DFT results

According to r2SCAN+rVV10, rhombohedral BSe (space group R3m) has a bulk modulus of 52 GPa.

At the GGA-PBEsol level, Sc2HfS4 (space group Cmmm) shows a bulk modulus of 82 GPa.

According to PET-MAD-S 1.6 (machine-learned potential), rhombohedral CdHg3Se3Te (space group R3m) has a bulk modulus of 44 GPa.

At the PET-OMat-S (machine-learned potential) level, trigonal V2Nb2C3Si (space group P3m1) shows a bulk modulus of 229 GPa.

At the r²SCAN level, SrPd2GeP (space group I4mm) shows a bulk modulus of 99 GPa.

At the PBE0 level, PtAs2 (space group Pa-3) shows a bulk modulus of 162 GPa. Measurements on it find a bulk modulus of 224 GPa (cubic pyrite, powder, synchrotron X-ray diffraction in diamond anvil cell).

According to r²SCAN, lammerite (Cu3(AsO4)2) has a bulk modulus of 110 GPa.

According to GGA-PBEsol, GaB3N3P (space group R3m) has a bulk modulus of 226 GPa.

According to r²SCAN, orthorhombic Ti7B12 (space group Immm) has a bulk modulus of 250 GPa.

According to r²SCAN, tetragonal Sr2CaPt2 (space group P4/mbm) has a bulk modulus of 51 GPa.

According to r²SCAN, monoclinic Pt3GaSi2 (space group P21/m) has a bulk modulus of 176 GPa.

At the r²SCAN level, Sc3PS2 (space group Immm) shows a bulk modulus of 103 GPa.

According to r²SCAN, CuNbO3 (space group R-3c) has a bulk modulus of 229 GPa.

According to r2SCAN+rVV10, orthorhombic Sr2MgAs2 (space group Ibam) has a bulk modulus of 46 GPa.

At the r²SCAN level, monoclinic Ba8Bi2O11 (space group Cm) shows a bulk modulus of 59 GPa.

According to r²SCAN, Ru2P (space group Pnma) has a bulk modulus of 255 GPa.